Simulation summary

At the vdW-DF-cx level, BiBrF2 in #59 shows a calculated direct gap Eg^dir of 2.78 eV.
At the r²SCAN level, CaPb2WO6 in R3 shows a calculated direct gap Eg^dir of 3.10 eV.
At the HSE06 level, K2Sr2NF3 in #166 shows a calculated direct gap Eg^dir of 2.44 eV.
According to HSE06, Ba2ZnTeO6 in #166 has a calculated direct gap Eg^dir of 3.89 eV and a calculated E_gap with SO coupling of 3.85 eV. Experimentally, it has a band gap of 3.52 eV (12-layer polytype, powder, UV-visible absorption).
At the r²SCAN level, RbNaS in #129 shows a calculated direct gap Eg^dir of 2.98 eV.
According to r²SCAN+U, BiMnO3 (bismuth manganite) in #148 has a calculated direct gap Eg^dir of 0.83 eV. As measured, BiMnO3 (monoclinic distorted perovskite, C2/c) has a band gap of 0.9 eV (powder, soft X-ray emission and absorption).
According to r²SCAN+U, cubic manganese hexafluorozirconate has a calculated direct gap Eg^dir of 4.75 eV.
According to HSE06, Cs2SO4 (cesium sulfate) in #70 has a calculated direct gap Eg^dir of 6.39 eV.
According to HSE06, Tl2Cd2Hf3S9 in #12 has a calculated direct gap Eg^dir of 1.55 eV.
According to HSE06, KSrNiSb in #62 has a calculated direct gap Eg^dir of 0.37 eV.
At the HSE06 level, cubic elpasolite cesium sodium lanthanum bromide in #225 shows a calculated direct gap Eg^dir of 5.53 eV, a D_calc of 3.77 g/cm3 and a decomposition energy ΔEd (compound minus competing phases) of 12 meV per atom. Experimentally, Cs2NaLaBr6 (elpasolite) has a density of 3.93 g/cm³ (single crystal, Ce-doped).
At the HSE06 level, Tl3BiCl6 in P42/m shows a calculated direct gap Eg^dir of 3.69 eV.
According to HSE06, Cs3P11 in #155 has a calculated direct gap Eg^dir of 2.66 eV.
At the HSE06 level, BaCu4S3 in Cmcm shows a calculated direct gap Eg^dir of 1.20 eV.
According to HSE06, NaMgAs in #129 has a calculated direct gap Eg^dir of 1.81 eV and a calculated E_gap with SO coupling of 1.71 eV.
At the r²SCAN level, RbPbBO3 in #143 shows a calculated direct gap Eg^dir of 3.84 eV.
At the HSE06 level, HfO2 (hafnium oxide) in #29 shows a calculated direct gap Eg^dir of 6.34 eV. Experimentally, HfO2 (monoclinic, P21/c) has a smallest direct gap of 5.61 eV (powder, 300 K, diffuse reflectance).
According to r²SCAN+U+rVV10, Cu2CoO3 in #59 has a calculated direct gap Eg^dir of 1.24 eV. As measured, Cu2CoO3 (Pmmn) has a band gap of 1.34 eV (nanostructure, diffuse reflectance).
According to HSE06+D3, K5(NO2)(OH)4 in #1 has a calculated direct gap Eg^dir of 2.75 eV, a D_calc of 2.19 g/cm3 and a decomposition energy ΔEd (compound minus competing phases) of 39 meV per atom.
According to HSE06, RaPbW2O8 in #5 has a calculated direct gap Eg^dir of 5.26 eV.
According to HSE06, CsAuCl3 in #114 has a calculated direct gap Eg^dir of 2.53 eV.
According to HSE06, TlAlF6 in R-3 has a calculated direct gap Eg^dir of 5.33 eV.
At the HSE06+D3 level, In3AsSe2S in #31 shows a calculated direct gap Eg^dir of 1.73 eV, a D_calc of 5.33 g/cm3 and a decomposition energy ΔEd (compound minus competing phases) of 22 meV per atom.
At the r²SCAN level, rhabdophane-type neodymium phosphate (remark: 4f levels left out) shows a calculated direct gap Eg^dir of 5.97 eV.